First-principles data

With PBEsol+DMFT, we obtain for ScRhGa₅ (P4/mmm, no. 123) an electronic heat capacity coefficient γ of 4.886 mJ/(mol K²).
With r2SCAN meta-GGA, we obtain for FeSbSe (P2₁/c, no. 14) an isochoric heat capacity (50 K) of 13.8 J/(mol K), an isochoric heat capacity (100 K) of 40.2 J/(mol K), an isochoric heat capacity (200 K) of 62.4 J/(mol K), an isochoric heat capacity (298 K) of 68.7 J/(mol K), an isochoric heat capacity (600 K) of 73.2 J/(mol K) and an isochoric heat capacity (1000 K) of 74.1 J/(mol K).
With r2SCAN meta-GGA, we obtain for BaTaO₃ (Pm3̄m, no. 221) an energy above hull of 40 meV/atom, a cohesive energy of 6.85 eV/atom, a states at Fermi level of 0.23 per eV per atom, an unenhanced Sommerfeld coefficient of 2.75 mJ/(mol K²), a density of 8.88 g/cm³ and a formation energy with spin-orbit coupling of -3.143 eV/atom.
Calculations on Ca₂La₂Sb₂N (I4/mmm, no. 139) with r2SCAN+rVV10 yield an energy above hull of 0.0 meV/atom, a cohesive energy of 4.74 eV/atom, a states at Fermi level of 0.47 per eV per atom, an unenhanced Sommerfeld coefficient of 7.77 mJ/(mol K²), a density of 5.43 g/cm³ and a formation energy with spin-orbit coupling of -1.412 eV/atom.
Calculations on Y₂RhCu (Amm2, no. 38) with r2SCAN meta-GGA yield an energy above hull of 15 meV/atom, a cohesive energy of 4.96 eV/atom, a states at Fermi level of 0.71 per eV per atom, an unenhanced Sommerfeld coefficient of 6.72 mJ/(mol K²) and a density of 6.70 g/cm³.
Calculations on Sc₆Ru₇Ga₁₆ (Fm3̄m, no. 225) with r2SCAN meta-GGA yield an energy above hull of 46 meV/atom, a cohesive energy of 4.48 eV/atom, a states at Fermi level of 0.47 per eV per atom, an unenhanced Sommerfeld coefficient of 32.2 mJ/(mol K²) and a density of 7.42 g/cm³.
Measurements on MnWO4 (P2/c) find a volume of 11.58 Å³/atom (diffraction), a density of 7.2 g/cm³ (monoclinic, 298 K), a bulk modulus of 131 GPa (single crystal, high-pressure single-crystal diffraction of Macavei and Schulz) and a heat capacity of 124.08 J/(mol K) (298 K). With r2SCAN+U, we obtain for MnWO₄ (P2/c, no. 13) a volume at 300 K of 11.72 Å³/atom, a density at 300 K of 7.15 g/cm³, a static bulk modulus of 138 GPa, a bulk modulus at 0 K of 135 GPa, a bulk modulus at 300 K of 132 GPa and a heat capacity at constant pressure at 300 K of 113.4 J/(mol K).
Calculations on ZrMoP (P4/nmm, no. 129) with PBEsol, harmonic, at constant volume yield a harmonic heat capacity at 298 K by PBEsol of 66.9 J/(mol K).
With r2SCAN+rVV10, we obtain for Ba₃BPS₇ (Pnma, no. 62) a vibrational entropy (50 K) of 55 J/(mol K), a vibrational entropy (100 K) of 145 J/(mol K), a vibrational entropy (200 K) of 284 J/(mol K), a vibrational entropy (298 K) of 382 J/(mol K), a vibrational entropy (600 K) of 572 J/(mol K) and a vibrational entropy (1000 K) of 721 J/(mol K).
Calculations on Er₃CuGeS₇ (P6₃, no. 173) with r2SCAN meta-GGA yield a vibrational entropy (50 K) of 43 J/(mol K), a vibrational entropy (100 K) of 125 J/(mol K), a vibrational entropy (200 K) of 269 J/(mol K), a vibrational entropy (298 K) of 372 J/(mol K), a vibrational entropy (600 K) of 570 J/(mol K) and a vibrational entropy (1000 K) of 721 J/(mol K).
With r2SCAN+rVV10, we obtain for Ba₂RhCu (P6₃/mmc, no. 194) an energy above hull of 0.0 meV/atom, a cohesive energy of 3.77 eV/atom, a states at Fermi level of 0.31 per eV per atom, an unenhanced Sommerfeld coefficient of 2.96 mJ/(mol K²) and a density of 5.30 g/cm³.
With PBEsol+DMFT, we obtain for Ti₅In (Cmmm, no. 65) an electronic heat capacity coefficient γ of 25.158 mJ/(mol K²).
As measured, MgO (periclase, Fm-3m) has a heat capacity of 37.15 J/(mol K) (298 K). With r2SCAN, harmonic, at constant volume, we obtain for h-BN-type MgO a harmonic heat capacity at 298 K by r2SCAN of 36.0 J/(mol K).
With PBEsol+DMFT, we obtain for the (110) surface of Co2Pt (I4/mmm) (7.4 Å film) an electronic heat capacity coefficient γ of 56.61 mJ/(mol K²).
Calculations on PtNi₇ (P6̄m2, no. 187) (-2.4% biaxial strain in the (0001) plane) with PBEsol+DMFT yield an electronic heat capacity coefficient γ of 137.12 mJ/(mol K²).
Calculations on LiMnF₄·H₂O (Pnma, no. 62) with r2SCAN+U yield a vibrational entropy (50 K) of 9.9 J/(mol K), a vibrational entropy (100 K) of 41.4 J/(mol K), a vibrational entropy (200 K) of 112.5 J/(mol K), a vibrational entropy (298 K) of 171.0 J/(mol K), a vibrational entropy (600 K) of 295.2 J/(mol K) and a vibrational entropy (1000 K) of 396.0 J/(mol K).